Simulation summary

Ge₃S₅ in #4 was studied in r²SCAN+rVV10, where its cell volume per atom equals 23.6 Å^3/atom.
LiCoO2 in Pmmn was studied in HSE, where its cell volume per atom equals 7.9 Å^3/atom. In experiments on LiCoO2 (R-3m), the volume is 8.04 Å³/atom (298 K, diffraction).
Within r²SCAN, chalcopyrite beryllium silicon nitride is found to have a cell volume per atom of 8.3 Å^3/atom. Measurements on BeSiN2 (Pna21) find a volume of 8.36 Å³/atom (diffraction).
SnVTi in #139 was studied in r²SCAN, where its cell volume per atom equals 18.1 Å^3/atom.
Within r²SCAN+rVV10, W₄B₄Se₁₁S in #164 is found to have a cell volume per atom of 18.7 Å^3/atom.
Mn₃N in #182 was studied in r²SCAN, where its cell volume per atom equals 11.9 Å^3/atom.
Within vdW-DF-cx, C₂H₆O₆ in #14 (at 6 GPa) is found to have a cell volume per atom of 6.8 Å^3/atom. When C2H6O6 (P21/c) at ambient pressure is measured, the volume is 8.73 Å³/atom (100 K, diffraction).
Within r²SCAN+rVV10, ZrCu₃TeI₅ in #8 is found to have a cell volume per atom of 31.1 Å^3/atom.